Simulation summary

zinc blende AlP [F$\bar{4}$3m]
functional: PBEsol
remark: without LO-TO splitting
highest-frequency Γ mode without LO–TO splitting: 435 cm⁻¹
experimental value: zone-centre TO phonon 54.5 meV (zincblende)

(010) orthorhombic GeSnO$_{4}$ surface [Cmmm], 6.6-Å-thick slab
functional: vdW-DF
remark: doubtful: it includes the strain energy of another functional's geometry
surface energy per unit area: 0.78 J/m²

tetragonal CuInO$_{2}$ [I$\bar{4}$2d]
functional: AM05
cell volume per atom: 14.0 Å³ per atom
experimental value: CuInO2 (R-3m): volume 13.60 Å³/atom (diffraction)

MoP [P-6m2], at 16 GPa
functional: PBEsol
ρ(300 K): 8.3 μΩ·cm

hexagonal LiRh$_{3}$ [P$\bar{6}$m2]
functional: r2SCAN
remark: the magnetic order is undecided
magnetic moment per atom: 0.28 μ_B/atom

Nb$_{2}$CAs MAX phase [P6$_{3}$/mmc], neutral As vacancy (V$_{As}$), 32-atom supercell, referenced to the pure elements
functional: vdW-DF-C09
remark: doubtful: it includes the strain energy of another functional's geometry
E$_{f}$: 2.81 eV

cubic perovskite BaNbO$_{3}$
functional: r2SCAN
ρ$_{calc}$: 6.70 g/cc
energy relative to competing phases: -21 meV/atom
cohesive energy: 6.51 eV atom⁻¹

tetragonal YCoBN [P4/nmm]
functional: PBEsol
ω$_{log}$: 34.3 meV
λ × mean-squared phonon energy: 227 meV²

La2In2N3F3 [Pm]
functional: PBEsol
cell volume per atom: 15.9 Å³ per atom

orthorhombic Co$_{2}$P [Amm2]
functional: r2SCAN
magnetic moment per atom: 0.00 μ_B/atom

B1 AgCl
functional: r2SCAN
cell volume per atom: 21.3 Å³ per atom
experimental value: volume 21.33 Å³/atom (diffraction)

cubic LiI
functional: PBEsol
ρ$_{calc}$: 4.324 g/cc
average nearest-neighbor distance ⟨d$_{NN}$⟩: 2.951 Å
unit-cell edge length a: 5.902 Å
mean distance d$_{avg}$ of the 6 nearest atoms from the I site: 2.951 Å
experimental value: density 4.06 g/cm³ (activated scintillator), a = 6.031 Å (rock-salt)

orthorhombic AgPt$_{3}$O$_{6}$ [Cmmm]
functional: r2SCAN
E$_{f}$: -0.58 eV atom⁻¹

orthorhombic YFeCo$_{2}$Ni$_{2}$ [Cmmm]
functional: r2SCAN
magnetic moment per atom: 1.11 μ_B/atom

U3O6F [P21/m]
functional: r2SCAN
ρ$_{calc}$: 11.07 g/cc
energy relative to competing phases: 11 meV/atom
cohesive energy: 7.08 eV atom⁻¹

rhombohedral NaIO$_{3}$ [R3c]
functional: r2SCAN
max. k_t²: 24.4 %
highest longitudinal piezoelectric charge constant: 24.3 pC/N
highest longitudinal piezoelectric stress constant: 1.02 C/m2
maximum effective transverse piezoelectric coefficient e$_{31}$,f: 0.31 C/m2
largest g$_{33}$ over all crystal orientations: 275.5 mV m/N
maximum piezoelectric energy-harvesting FOM (e$_{31}$,f)²/(ε_0ε_r): 1.2 GPa

hexagonal SiSn [P$\bar{6}$m2]
functional: PBEsol
remark: doubtful: the gap is so narrow that the bands may be crossed or inverted
calculated band gap E$_{g}$: 0.06 eV

orthorhombic KLi$_{4}$Sb$_{4}$ [Immm]
functional: r²SCAN+rVV10
fraction of incident solar radiation absorbed by a flat surface: 42 %
−ε′/ε″ (555 nm): 3.14
reflectivity at 555 nm: 42 %
difference in %R between polarizations (λ = 555 nm): 82 points

tetragonal Cs$_{2}$ZnF$_{4}$ [I4/mmm]
functional: r2SCAN
optical dielectric constant: 2.46

zircon-type LuPO$_{4}$, temperature: 300
functional: Boltzmann equation in PET-MAD, on a structure that the potential relaxed and DFT didn't
ratio of coherences' conductivity κ$_{C}$ to total lattice thermal conductivity at 300 K (Boltzmann equation, machine-learned force field): 2 %
fraction of the scattering of heat-carrying phonons arising from four-phonon (4ph) processes at 300 K in a Boltzmann transport calculation with a machine learning interatomic potential (MLIP): 6 %
phonon mean free path at 50% cumulative lattice thermal conductivity at 300 K (BTE, machine-learning potential): 72.5 nm

orthorhombic Li$_{11}$Sr$_{2}$N$_{5}$ [Cmmm]
functional: HSE06
calculated E$_{g}$ (direct): 1.94 eV

B1 SrO
functional: PBEsol
B$_{0}$: 94 GPa
experimental value: bulk modulus 91 GPa (powder, high-pressure X-ray diffraction)

hexagonal Zr$_{5}$Al$_{3}$ [P6$_{3}$/mcm]
functional: r²SCAN+rVV10
cell volume per atom: 20.7 Å³ per atom

double perovskite LiBa$_{2}$ReO$_{6}$
functional: r²SCAN+rVV10
E$_{f}$: -2.65 eV atom⁻¹

rhombohedral SnP$_{3}$ [R$\bar{3}$m]
functional: LDA
D(E) averaged from about 0.2 eV below to about 0.2 eV above E$_{F}$: 0.226 states/eV per atom

cubic CaSiO3 perovskite [Pm-3m]
functional: PBE
G-modulus: 150 GPa
Young's modulus: 366 GPa

BaLaNbVO6 [C2/m]
functional: r2SCAN
largest atomic magnetic moment: 1.85 μ_B
net magnetization: 0.00 T
energy advantage of parallel spin alignment over the best alternative arrangement: -92 meV per magnetic atom

orthorhombic CaAuAl [Pnma]
functional: r2SCAN
spectral width of the hyperbolic region: 0.00 eV
C* (CIE L*C*h): 5
CIELAB lightness: 77
colour coordinate a*: 3
CIE 1976 colour parameter b*: -4
minimum plasma energy over polarizations: 3.46 eV

orthorhombic Ba$_{2}$YInS$_{5}$ [Cmc2$_{1}$]
functional: r²SCAN+rVV10
calculated band gap E$_{g}$: 2.13 eV

CaMnO2 [R-3m]
functional: r2SCAN
ρ$_{calc}$: 4.33 g/cc
energy relative to competing phases: 46 meV/atom
cohesive energy: 5.26 eV atom⁻¹

zinc blende GeC
functional: GFN1-xTB (tight binding)
electron effective mass m*: 0.36 m0

cubic Cs$_{3}$KCl$_{4}$ [Pm$\bar{3}$m]
functional: PBE
magnetic moment per atom: 0.00 μ_B/atom